Task: estimate the r2SCAN result for Fe3Ni [Pm-3n, No. 223].
Answer: mean Bader charge on iron atoms 0.18 e and mean Bader charge on nickel atoms -0.55 e

Task: estimate the r2SCAN result for BaSnO3 [R-3, No. 148].
Answer: cell volume per atom 16.2 Å³/atom
As measured, BaSnO3 (Pm-3m) has a volume of 13.87 Å³/atom (diffraction).

Task: estimate the HSE06 result for a F-for-O substitution in Ca2(Se2O5)(SeO3) [P-1, No. 2] (Wyckoff site 2i, x = 0.25, y = 0.07, z = 0.96).
Answer: E(+/0) - E_VBM 2.67 eV, E_CBM - E(+/0) 2.26 eV, E(0/-) - E_VBM 2.83 eV and E_CBM - E(0/-) 2.09 eV

Q: What does r2SCAN give for Pt2CdCu [P4/mmm, No. 123]?
A: The room-temperature resistivity is 4.1 μΩ·cm.

Q: What does r²SCAN+rVV10 give for rhombohedral PdCoO2(0001) grown on hexagonal Al5C3N(0001) (remark: this method failed a lab check: work of separation)?
A: The separation work is 3.18 J m⁻².

Q: What does r2SCAN give for CdCl2 [P-3m1, No. 164]?
A: The r²SCAN energy gap without spin-orbit interaction is 4.25 eV.
When CdCl2 (phase not stated) is measured, the band gap is 6.7 eV (35 K, approximate, onset of interband transition above exciton peak, reflectance).

Q: What does r²SCAN + spin-orbit coupling give for holes in ScNbIr2Sb2 [Pmn21] (remark: The undoped crystal's own electrons and holes change the coefficient by 10 μV/K or more up to 10¹⁸ per cm³ at 600 K and up to 10¹⁹ at 900 K, and the second set's often at heavier doping and lower temperature too. Those values, of which some even have their sign reversed, hang on the gap, and on giving electrons and holes the same relaxation time. HSE06 gives these bands a gap of 0.94 eV)?
A: The Seebeck coefficient α for a doping density of 1e+18/cm³ at 300 K is 505 μV/K, the Seebeck coefficient α for a doping density of 1e+19/cm³ at 300 K is 309 μV/K, the Seebeck coefficient α for a doping density of 1e+20/cm³ at 300 K is 127 μV/K and the Seebeck coefficient α for a doping density of 1e+21/cm³ at 300 K is 24 μV/K.

Q: What does r2SCAN give for SrCa2RhO5 [Immm, No. 71] (remark: has imaginary modes; may be too low, without LO-TO splitting)?
A: The frequency of the highest phonon mode is 918 cm-1.